ZnO in R3m, #160 | r2SCAN meta-GGA | bulk over shear modulus: 3.61 | longitudinal sound speed: 5.99 km/s | transverse sound speed: 2.70 km/s | mean sound speed: 3.04 km/s | Debye temperature: 397 K | minimum lattice thermal conductivity: 1.2 W/(m K) [experiment: ZnO (P63mc): Debye temperature = 414 K (calorimetric, T→0 limit from published cryogenic heat capacities); ZnO (zincite, P63mc): longitudinal speed of sound = 6.4 km/s, transverse speed of sound = 2.95 km/s]
ReCsCl4 in Ama2, #40 | r²SCAN+rVV10 | bulk over shear modulus: 2.47 | longitudinal sound speed: 2.49 km/s | transverse sound speed: 1.28 km/s | mean sound speed: 1.43 km/s | Debye temperature: 139 K | minimum lattice thermal conductivity: 0.30 W/(m K)
Ir2Ho3Ge3 in Cmcm, #63 | r2SCAN meta-GGA (remark: metallic, and in good metals electrons carry most of the heat) | bulk over shear modulus: 2.06 | longitudinal sound speed: 4.15 km/s | transverse sound speed: 2.25 km/s | mean sound speed: 2.51 km/s | Debye temperature: 277 K | minimum lattice thermal conductivity: 0.66 W/(m K)
AuPt2B2 in I4/mmm, #139 | r2SCAN meta-GGA (remark: metallic, and in good metals electrons carry most of the heat) | bulk over shear modulus: 2.88 | longitudinal sound speed: 4.18 km/s | transverse sound speed: 2.04 km/s | mean sound speed: 2.29 km/s | Debye temperature: 291 K | minimum lattice thermal conductivity: 0.84 W/(m K)
LaNi4Sb2 in P42/mnm | r2SCAN meta-GGA (remark: metallic, and in good metals electrons carry most of the heat) | bulk over shear modulus: 2.58 | longitudinal sound speed: 4.60 km/s | transverse sound speed: 2.32 km/s | mean sound speed: 2.61 km/s | Debye temperature: 301 K | minimum lattice thermal conductivity: 0.77 W/(m K)
VCoGe in Pnma | r2SCAN meta-GGA | bulk over shear modulus: 1.67 | longitudinal sound speed: 6.13 km/s | transverse sound speed: 3.54 km/s | mean sound speed: 3.93 km/s | Debye temperature: 497 K | minimum lattice thermal conductivity: 1.3 W/(m K)
Pd3Pt2Zn3 in Immm | r2SCAN meta-GGA (remark: metallic, and in good metals electrons carry most of the heat) | bulk over shear modulus: 3.85 | longitudinal sound speed: 4.30 km/s | transverse sound speed: 1.89 km/s | mean sound speed: 2.13 km/s | Debye temperature: 261 K | minimum lattice thermal conductivity: 0.76 W/(m K)
Pd4MoTa in Pmmm, #47 | r2SCAN meta-GGA (remark: metallic, and in good metals electrons carry most of the heat) | bulk over shear modulus: 2.45 | longitudinal sound speed: 5.30 km/s | transverse sound speed: 2.72 km/s | mean sound speed: 3.05 km/s | Debye temperature: 367 K | minimum lattice thermal conductivity: 0.98 W/(m K)
Zn2RhSc3 in Cmmm, #65 | r2SCAN meta-GGA (remark: metallic, and in good metals electrons carry most of the heat) | bulk over shear modulus: 1.96 | longitudinal sound speed: 5.38 km/s | transverse sound speed: 2.96 km/s | mean sound speed: 3.30 km/s | Debye temperature: 376 K | minimum lattice thermal conductivity: 0.92 W/(m K)
Al2FeMn in I4/mmm, #139 | r2SCAN meta-GGA (remark: metallic, and in good metals electrons carry most of the heat) | bulk over shear modulus: 1.69 | longitudinal sound speed: 6.46 km/s | transverse sound speed: 3.71 km/s | mean sound speed: 4.13 km/s | Debye temperature: 517 K | minimum lattice thermal conductivity: 1.4 W/(m K)
Pb2Ni3S2 in R-3m, #166 | r2SCAN meta-GGA (remark: metallic, and in good metals electrons carry most of the heat) | bulk over shear modulus: 2.51 | longitudinal sound speed: 3.47 km/s | transverse sound speed: 1.77 km/s | mean sound speed: 1.98 km/s | Debye temperature: 226 K | minimum lattice thermal conductivity: 0.57 W/(m K)
AgAsTeO6 in P-31c | r2SCAN meta-GGA | bulk over shear modulus: 2.79 | longitudinal sound speed: 4.82 km/s | transverse sound speed: 2.38 km/s | mean sound speed: 2.67 km/s | Debye temperature: 339 K | minimum lattice thermal conductivity: 0.97 W/(m K)
Ba2SiS in Cmcm | r²SCAN+rVV10 (remark: metallic, and in good metals electrons carry most of the heat) | bulk over shear modulus: 1.82 | longitudinal sound speed: 3.96 km/s | transverse sound speed: 2.23 km/s | mean sound speed: 2.48 km/s | Debye temperature: 232 K | minimum lattice thermal conductivity: 0.46 W/(m K)
Sc3AsTe3 in P21/m, #11 | r²SCAN+rVV10 | bulk over shear modulus: 1.59 | longitudinal sound speed: 4.24 km/s | transverse sound speed: 2.48 km/s | mean sound speed: 2.75 km/s | Debye temperature: 274 K | minimum lattice thermal conductivity: 0.57 W/(m K)
EuOF in R-3m | r2SCAN meta-GGA | bulk over shear modulus: 2.11 | longitudinal sound speed: 5.35 km/s | transverse sound speed: 2.88 km/s | mean sound speed: 3.22 km/s | Debye temperature: 397 K | minimum lattice thermal conductivity: 1.1 W/(m K)
IrSe2F in C2/m, #12 | r2SCAN meta-GGA | bulk over shear modulus: 2.08 | longitudinal sound speed: 3.98 km/s | transverse sound speed: 2.15 km/s | mean sound speed: 2.40 km/s | Debye temperature: 269 K | minimum lattice thermal conductivity: 0.65 W/(m K)
Ca3Ni7C2 in R-3m | r2SCAN meta-GGA (remark: metallic, and in good metals electrons carry most of the heat) | bulk over shear modulus: 2.23 | longitudinal sound speed: 5.63 km/s | transverse sound speed: 2.98 km/s | mean sound speed: 3.33 km/s | Debye temperature: 422 K | minimum lattice thermal conductivity: 1.2 W/(m K)
ZrFe2Sr3O9 in P-3m1, #164 | r²SCAN+U (remark: metallic, and in good metals electrons carry most of the heat) | bulk over shear modulus: 1.71 | longitudinal sound speed: 7.21 km/s | transverse sound speed: 4.13 km/s | mean sound speed: 4.59 km/s | Debye temperature: 593 K | minimum lattice thermal conductivity: 1.6 W/(m K)
pyrargyrite Ag3SbS3 | r²SCAN+rVV10 | bulk over shear modulus: 5.36 | longitudinal sound speed: 2.77 km/s | transverse sound speed: 1.07 km/s | mean sound speed: 1.21 km/s | Debye temperature: 129 K | minimum lattice thermal conductivity: 0.35 W/(m K)
Ca2PdZn7 in P-4m2 | r2SCAN meta-GGA (remark: metallic, and in good metals electrons carry most of the heat) | bulk over shear modulus: 3.26 | longitudinal sound speed: 4.06 km/s | transverse sound speed: 1.89 km/s | mean sound speed: 2.13 km/s | Debye temperature: 240 K | minimum lattice thermal conductivity: 0.63 W/(m K)
B2 ZnGd | r2SCAN meta-GGA (remark: metallic, and in good metals electrons carry most of the heat) | bulk over shear modulus: 1.91 | longitudinal sound speed: 3.61 km/s | transverse sound speed: 2.00 km/s | mean sound speed: 2.23 km/s | Debye temperature: 234 K | minimum lattice thermal conductivity: 0.52 W/(m K) [experiment: Debye temperature = 108 K (CsCl type, 298 K, diffraction, X-ray Debye-Waller factors)]
Zn3AuPt2Y3 in P-62m, #189 | r2SCAN meta-GGA (remark: metallic, and in good metals electrons carry most of the heat) | bulk over shear modulus: 3.09 | longitudinal sound speed: 3.93 km/s | transverse sound speed: 1.87 km/s | mean sound speed: 2.10 km/s | Debye temperature: 232 K | minimum lattice thermal conductivity: 0.58 W/(m K)
W4TiB6 in Cmmm, #65 | r2SCAN meta-GGA (remark: metallic, and in good metals electrons carry most of the heat) | bulk over shear modulus: 1.51 | longitudinal sound speed: 6.98 km/s | transverse sound speed: 4.14 km/s | mean sound speed: 4.58 km/s | Debye temperature: 637 K | minimum lattice thermal conductivity: 1.9 W/(m K)
Ni4EuB in P6/mmm, #191 | r2SCAN meta-GGA (remark: metallic, and in good metals electrons carry most of the heat) | bulk over shear modulus: 2.15 | longitudinal sound speed: 5.28 km/s | transverse sound speed: 2.83 km/s | mean sound speed: 3.16 km/s | Debye temperature: 405 K | minimum lattice thermal conductivity: 1.1 W/(m K)
AgAsO4 in C2/c | r2SCAN meta-GGA | bulk over shear modulus: 1.63 | longitudinal sound speed: 3.36 km/s | transverse sound speed: 1.95 km/s | mean sound speed: 2.16 km/s | Debye temperature: 261 K | minimum lattice thermal conductivity: 0.66 W/(m K)
GaGeSe3 in P-31m, #162 | r²SCAN+rVV10 | bulk over shear modulus: 2.04 | longitudinal sound speed: 3.33 km/s | transverse sound speed: 1.81 km/s | mean sound speed: 2.02 km/s | Debye temperature: 209 K | minimum lattice thermal conductivity: 0.47 W/(m K)
AlFe2Si in P4/mmm, #123 | r2SCAN meta-GGA (remark: metallic, and in good metals electrons carry most of the heat) | bulk over shear modulus: 1.63 | longitudinal sound speed: 8.18 km/s | transverse sound speed: 4.75 km/s | mean sound speed: 5.27 km/s | Debye temperature: 712 K | minimum lattice thermal conductivity: 2.0 W/(m K)
Rh4NiSr2Sb3 in P-4m2, #115 | r2SCAN meta-GGA (remark: metallic, and in good metals electrons carry most of the heat) | bulk over shear modulus: 3.17 | longitudinal sound speed: 4.38 km/s | transverse sound speed: 2.07 km/s | mean sound speed: 2.33 km/s | Debye temperature: 252 K | minimum lattice thermal conductivity: 0.63 W/(m K)
Ti6C2O3N in C2/m, #12 | r2SCAN meta-GGA (remark: metallic, and in good metals electrons carry most of the heat) | bulk over shear modulus: 1.68 | longitudinal sound speed: 9.13 km/s | transverse sound speed: 5.26 km/s | mean sound speed: 5.84 km/s | Debye temperature: 810 K | minimum lattice thermal conductivity: 2.4 W/(m K)
Y3MgNi14 in R3m | r2SCAN meta-GGA (remark: metallic, and in good metals electrons carry most of the heat) | bulk over shear modulus: 2.21 | longitudinal sound speed: 5.65 km/s | transverse sound speed: 3.00 km/s | mean sound speed: 3.35 km/s | Debye temperature: 419 K | minimum lattice thermal conductivity: 1.1 W/(m K)
NiSbAs in Pmn21, #31 | r2SCAN meta-GGA (remark: metallic, and in good metals electrons carry most of the heat) | bulk over shear modulus: 2.05 | longitudinal sound speed: 4.86 km/s | transverse sound speed: 2.64 km/s | mean sound speed: 2.95 km/s | Debye temperature: 331 K | minimum lattice thermal conductivity: 0.80 W/(m K)
melilite-type MnSr2Si2O7 | r²SCAN+U | bulk over shear modulus: 2.36 | longitudinal sound speed: 6.07 km/s | transverse sound speed: 3.16 km/s | mean sound speed: 3.53 km/s | Debye temperature: 434 K | minimum lattice thermal conductivity: 1.2 W/(m K)